Computed values

## orthorhombic RuB<sub>2</sub> (ruthenium boride) (Pmmn, orthorhombic), (100) face, 7.1-Å-thick slab
DFT-r2SCAN results
work function φ: 4.88 eV

## wurtzite BP (P63mc), +2% biaxial strain in the (0001) plane, other dimensions held
DFT-PBEsol results
lowest optical-branch frequency at the BZ center (negative for an imaginary mode): 208.1 cm⁻¹

## rhombohedral LaGaO<sub>3</sub> (R-3c, rhombohedral)
HSE06@PBE results
calculated direct band gap: 5.461 eV
experiment: LaGaO3 (orthorhombic perovskite, Pnma): band gap = 4.4 eV

## tetragonal Hf<sub>3</sub>GeO<sub>8</sub> (I-42m, tetragonal)
r2SCAN+rVV10 results
D<sub>calc</sub>: 9.50 g/cc
energy relative to competing phases: 11 meV atom⁻¹
cohesive energy E<sub>c</sub>: 7.28 eV per atom

## B3 BeS, at p = 3 GPa
DFT-PBEsol results
average electron effective mass: 0.35 m0

## rock-salt LaAs (Fm-3m, cubic), uniaxial strain ε = +1.5% along [110]
optB88-vdW results
lowest optical-branch frequency at the BZ center (negative for an imaginary mode): 122.8 cm⁻¹

## tetragonal TlIn<sub>2</sub>SbS<sub>4</sub> (I-42m, tetragonal)
WC results
average electron effective mass: 0.35 m0

## 2H-GaS
DFT-PBE results
atomic volume: 25.4 A^3/atom
experiment: volume = 21.57 Å³/atom (diffraction)

## trigonal Na<sub>2</sub>TiBr<sub>6</sub> (sodium titanium bromide) (P-31m, trigonal)
DFT-HSE06 results
calculated E<sub>g</sub>^dir: 2.54 eV

## NaAu5Cd4 (P4/mmm)
r2SCAN+rVV10 results
atomic volume: 18.9 A^3/atom

## orthorhombic Ta<sub>2</sub>O<sub>5</sub> (tantalum oxide) (Pmm2, orthorhombic), +3% isotropic strain within the (100) plane
HSE06@PBE results
calculated direct band gap: 4.412 eV
experiment: unstrained Ta2O5 (Amm2): band gap = 4.0 eV (powder, diffuse reflectance)

## hexagonal La<sub>3</sub>Si<sub>3</sub>Sb (P-6m2, hexagonal), neutral Si antisite on the Sb site, vs. pure elements, 28 atoms/cell
PET-OMat-S (machine-learned potential) results
formation enthalpy: -0.06 eV